Simulation summary

At the hybrid DFT (HSE06) level, Ce$_2$EuS$_2$F$_4$ (I4/mmm) shows a calculated band gap of 0.00 eV. According to r2SCAN0, KLuW2O8 (C2/c) has a calculated band gap of 6.26 eV. According to hybrid DFT (HSE06), Sb$_2$O$_2$(CO$_3$) (Cm) has a calculated band gap of 3.61 eV. At the DFT (PBEsol) level, InGa2Se2 (Cm) (on the lattice of InGa2Te2) shows a calculated band gap of 0.00 eV. According to DFT (r2SCAN), Au$_3$Bi (Pmmn) has a calculated band gap of 0.00 eV. According to vdW-DF3-opt2, BaS3 (Aea2) has a calculated band gap of 0.96 eV. Experimentally, BaS3 (P-421m) has a band gap of 2.51 eV (nanostructure, diffuse reflectance). At the hybrid DFT (HSE06) level, Cs2NaGeSb2 (Ibam) shows a calculated band gap of 0.00 eV. At the DFT (r2SCAN) level, Y$_8$In$_2$Ga (C2/m) shows a calculated band gap of 0.00 eV. At the r2SCAN+rVV10 level, Li$_3$VSe$_4$ (P$\bar{4}$3m) shows a calculated band gap of 1.69 eV. At the HISS level, the (100) surface of YNiZn3 (P21/m) (12.1 Å film) shows a calculated band gap of 0.00 eV. According to DFT (r2SCAN), VW$_2$Mn$_5$B$_2$ (P4/mbm) has a calculated band gap of 0.00 eV. According to hybrid DFT (HSE06), K2MgThTe4 (P2/m) has a calculated band gap of 1.81 eV. At the r2SCAN+D4 level, C$_{14}$H$_{12}$F$_4$I$_2$N$_2$ (P2$_1$/c) shows a calculated band gap of 3.61 eV. According to hybrid DFT (HSE06), C$_{14}$H$_{11}$NO (P$\bar{1}$) has a calculated band gap of 3.79 eV. According to hybrid DFT (HSE06), SrCa$_2$Al$_6$C$_6$ (P$\bar{3}$1m) has a calculated band gap of 1.44 eV. At the DD-RSH-CAM level, As$_2$S$_2$Se (R3m) (+1% biaxial strain in the (0001) plane) shows a calculated band gap of 0.88 eV. In the lab, unstrained As2S2Se (amorphous) shows an optical gap of 2.1 eV. At the hybrid DFT (HSE06) level, Na$_3$Ca$_2$TcO$_6$ (C2/m) shows a calculated band gap of 1.75 eV. According to hybrid DFT (HSE06), Ni7Pt3 (C2/m) has a calculated band gap of 0.00 eV. At the hybrid DFT (HSE06) level, TlBa2NbO6 (Fm-3m) shows a calculated band gap of 3.82 eV. At the hybrid DFT (HSE06) level, Ba$_2$Fe(BO$_3$)$_2$ (P$\bar{1}$) shows a calculated band gap of 4.06 eV. At the hybrid DFT (HSE06) level, C8H13ClN2O4Pd (P21/m) shows a calculated band gap of 5.42 eV. At the hybrid DFT (HSE06) level, Ga$_5$As$_4$Sb (Imm2) shows a calculated band gap of 0.96 eV. According to hybrid DFT (HSE06), NaCu$_3$TiTe$_4$ (P$\bar{4}$3m) has a calculated band gap of 1.94 eV. According to hybrid DFT (HSE06), Ag2ZnSiTe4 (I-4) (on the lattice of Na2ZnSiTe4) (remark: doubtful: it relaxed to a cell whose proportions differ from the given one's by over 8%) has a calculated band gap of 1.10 eV. According to hybrid DFT (HSE06), CuLiO12V4 (C2) has a calculated band gap of 2.08 eV. According to hybrid DFT (HSE06), a (11$\bar{2}$0) slab of KTl (about 11 Å thick, with In for the outermost Tl) has a calculated band gap of 0.00 eV. At the DFT (PBEsol) level, Pd$_2$B (Pnnm) (-3.6% biaxial strain in the (100) plane) shows a calculated band gap of 0.00 eV. At the AK13 level, NaCdP (P4/nmm) shows a calculated band gap of 2.10 eV. According to B3LYP, Rb$_3$Ti$_3$O(PO$_4$)$_3$(P$_2$O$_7$) (Pca2$_1$) has a calculated band gap of 4.53 eV. In experiments on it, the band gap is 3.54 eV (orthorhombic, UV-Vis diffuse reflectance). According to DFT (r2SCAN), Sr$_2$PdCu$_3$Ga$_4$ (P$\bar{4}$m2) has a calculated band gap of 0.00 eV. According to r2SCAN+rVV10, Sc$_3$AsTe$_2$ (R$\bar{3}$m) has a calculated band gap of 0.00 eV. According to hybrid DFT (HSE06), CdFe$_3$(CO$_3$)$_4$ (P1) has a calculated band gap of 3.26 eV.